crystal	space group	case	measured	method	remark	result
Re4Xe3O10F14	P-1	-	-	r²SCAN+rVV10 shifted to the HSE06 gap	-	refractive index at long wavelengths 1.87; electronic permittivity 3.51; refractive index at 589 nm 1.93; birefringence at long wavelengths 0.349; birefringence at 589 nm 0.411; Abbe number 19
PdMnTe<sub>4</sub>	C2/m	-	-	r²SCAN+rVV10	-	elastic constant (C46) -10.1 GPa
MnTaSi	Pnma	-	-	r²SCAN with spin–orbit coupling	-	spin magnetisation 0.58 T
Ir<sub>2</sub>Ti<sub>3</sub>Ge<sub>3</sub>	P-62m	-	-	r2SCAN	-	mean Bader charge (Ti) 1.43 e; mean Bader charge (Ir) -1.40 e; mean Bader charge (Ge) -0.50 e
In<sub>3</sub>ZnCa<sub>2</sub>	Cm	-	-	r2SCAN	-	states at the Fermi level per eV per atom of its element (Ca 3d) 0.32; states at the Fermi level per eV per atom of its element (Zn 3d) 0.009; states at the Fermi level per eV per atom of its element (In 5s) 0.039; states at the Fermi level per eV per atom of its element (In 5p) 0.34
Ge<sub>2</sub>Te<sub>3</sub>	P-31m	300 K	-	r²SCAN+rVV10	-	lattice thermal conductivity within one 100 nm grain (a) 1.7 W/(m K); lattice thermal conductivity within one 100 nm grain (b) 1.7 W/(m K); lattice thermal conductivity within one 100 nm grain (c) 0.57 W/(m K)
InFeLa<sub>3</sub>S<sub>7</sub>	P6<sub>3</sub>	-	-	r2SCAN	-	bulk over shear modulus 2.21; longitudinal sound speed 4.33 km/s; transverse sound speed 2.30 km/s; mean sound speed 2.57 km/s; Debye temperature 266 K; minimum lattice thermal conductivity 0.60 W/(m K)
CoTiP	P2<sub>1</sub>/m	-	-	r2SCAN	-	elastic constant (C46) 3.9 GPa
CrLaP<sub>2</sub>O<sub>8</sub>	P-3	tin substituting for phosphorus (SnP), 1 out of 6	-	HSE06	-	substitution energy 8.0 eV
KSb2Se4	P-1	-	-	r²SCAN+rVV10	-	field gradient Vzz (K) -0.85 ×10²¹ V/m²; field gradient's asymmetry (K) 0.36; quadrupole coupling size (K) 1.24 MHz; highest NQR line (K) 0.632 MHz
Pt<sub>5</sub>CaB<sub>2</sub>	Immm	-	-	r2SCAN	-	mean Bader charge (Ca) 1.47 e; mean Bader charge (Pt) -0.47 e; mean Bader charge (B) 0.44 e
Ni5PdPt6	Cmmm	-	-	r2SCAN	-	electrons per atom (filled shells, Ni 3d) 8.7; band centre from the Fermi level (filled shells, Ni 3d) -2.10 eV; electrons per atom (filled shells, Pd 4d) 9.3; band centre from the Fermi level (filled shells, Pd 4d) -3.10 eV; electrons per atom (filled shells, Pt 5d) 9.0; band centre from the Fermi level (filled shells, Pt 5d) -3.61 eV
NiPbK<sub>2</sub>O<sub>4</sub>	C2	-	-	r²SCAN+U	-	energy above hull 97 meV/atom; density 5.17 g/cm³; formation energy with spin-orbit coupling -1.295 eV/atom
AuSr<sub>3</sub>Ge<sub>3</sub>	C2/m	-	-	r2SCAN	-	electrons per atom (filled shells, Au 5d) 9.7; band centre from the Fermi level (filled shells, Au 5d) -4.78 eV; electrons per atom (filled shells, Ge 4s) 1.6; band centre from the Fermi level (filled shells, Ge 4s) -8.26 eV; electrons per atom (filled shells, Ge 4p) 3.6; band centre from the Fermi level (filled shells, Ge 4p) -2.09 eV
Al<sub>3</sub>Cu<sub>2</sub>NiY<sub>3</sub>	P-62m	-	-	PBEsol	-	lattice constant a 6.907 Å; lattice constant c 3.974 Å; density 5.395 g/cm³; mean distance to the nearest neighbour 2.686 Å; mean distance from Cu to its 9 nearest neighbours 2.828 Å
cubic BaZrO3	Pm-3m	-	highest zone-centre phonon 516 cm⁻¹ (cubic perovskite, single crystal, infrared reflectivity with Kramers-Kronig analysis)	HSEsol	without LO-TO splitting	top optical phonon 519 cm⁻¹
double perovskite RuLa<sub>2</sub>LiO<sub>6</sub>	-	under biaxial strain of -1.2% in the (001) plane	unstrained RuLa2LiO6 (P21/c): volume 12.20 Å³/atom (diffraction)	PBEsol	-	volume 12 Å³ per atom
SnLa<sub>2</sub>Te	R-3m	(10-14) surface plane	-	r2SCAN	-	surface energy 0.5 J/m²
TaGaO<sub>4</sub>	C2/m	-	-	r2SCAN	-	rms displacement along one axis at 298 K (Ga) 0.065 Å; rms displacement along one axis at 298 K (Ta) 0.056 Å; rms displacement along one axis at 298 K (O) 0.082 Å
Y2Ru5Ga9	I4/mmm	-	-	r2SCAN	-	reflectance (450 nm) 45 %; reflectance (550 nm) 50 %; reflectance (633 nm) 51 %; reflectance (650 nm) 52 %
ScRh4Al3	P4/mmm	-	-	r2SCAN	-	colour CIELAB (L*) 75; colour CIELAB (a*) -1; colour CIELAB (b*) 6; colour CIELAB (C*) 6
PaLuSr<sub>2</sub>O<sub>6</sub>	P2<sub>1</sub>/c	-	-	r2SCAN	-	energy of formation -3.6 eV per atom
PtMg<sub>2</sub>Ag<sub>3</sub>O<sub>6</sub>	C2/m	300 K	-	r2SCAN	-	cubic forces at classical thermal displacements percent of harmonic 16; four phonon percent of heat carrying phonons scattering 19; tunnelling percent of conductivity 1
C<sub>5</sub>H<sub>5</sub>N<sub>5</sub>	P2<sub>1</sub>/c	-	-	r²SCAN+rVV10	-	mean Bader basin volume (C) 9.3 Å³; mean Bader basin volume (H) 5.4 Å³; mean Bader basin volume (N) 13.3 Å³
SnGaSr<sub>2</sub>Se<sub>5</sub>	Cmc2<sub>1</sub>	-	-	r²SCAN+rVV10	-	plasma frequency 1.81 eV; rms Fermi velocity 2.87 ×10⁵ m/s; resistivity times mean free path 46.3 ×10⁻¹⁶ Ω m²; lowest plasma frequency 1.28 eV; highest plasma frequency 2.27 eV; resistivity times mean free path along best axis 28.2 ×10⁻¹⁶ Ω m²
ZrAgZn	P-62m	-	-	PET-MAD-S 1.6 (machine-learned potential)	-	shear modulus (Hill average) 33.76 GPa; Young's modulus (Hill average) 91.83 GPa; elastic constant C11 147.4 GPa; elastic constant C12 76.06 GPa; elastic constant C13 99.52 GPa; elastic constant C33 141.6 GPa
RuNiP<sub>6</sub>	C2/m	-	-	r2SCAN	-	mean Bader basin volume (Ni) 11.0 Å³; mean Bader basin volume (Ru) 15.2 Å³; mean Bader basin volume (P) 16.2 Å³
delafossite AgRhO2	R-3m	holes	-	HSE06 with spin–orbit coupling	-	Seebeck coefficient at 900 K (doping 1e+18 per cm³) 848 μV/K; Seebeck coefficient at 900 K (doping 1e+19 per cm³) 650 μV/K; Seebeck coefficient at 900 K (doping 1e+20 per cm³) 452 μV/K; Seebeck coefficient at 900 K (doping 1e+21 per cm³) 255 μV/K
K<sub>3</sub>BBi<sub>2</sub>	C2/c	-	-	PBEsol	-	volume 38 Å³ per atom
SnZnLi<sub>2</sub>S<sub>4</sub>	Pc	-	-	r2SCAN	-	bulk over shear modulus 2.09; longitudinal sound speed 4.66 km/s; transverse sound speed 2.52 km/s; mean sound speed 2.81 km/s; Debye temperature 301 K; minimum lattice thermal conductivity 0.70 W/(m K)
Pd<sub>10</sub>TaHf	C2/m	-	-	PBEsol	-	volume 15 Å³ per atom
MoS<sub>2</sub>O<sub>8</sub>	P-1	-	-	r²SCAN+U+rVV10	-	elastic constant (C45) 0.2 GPa; elastic constant (C46) -0.5 GPa; elastic constant (C56) 6.0 GPa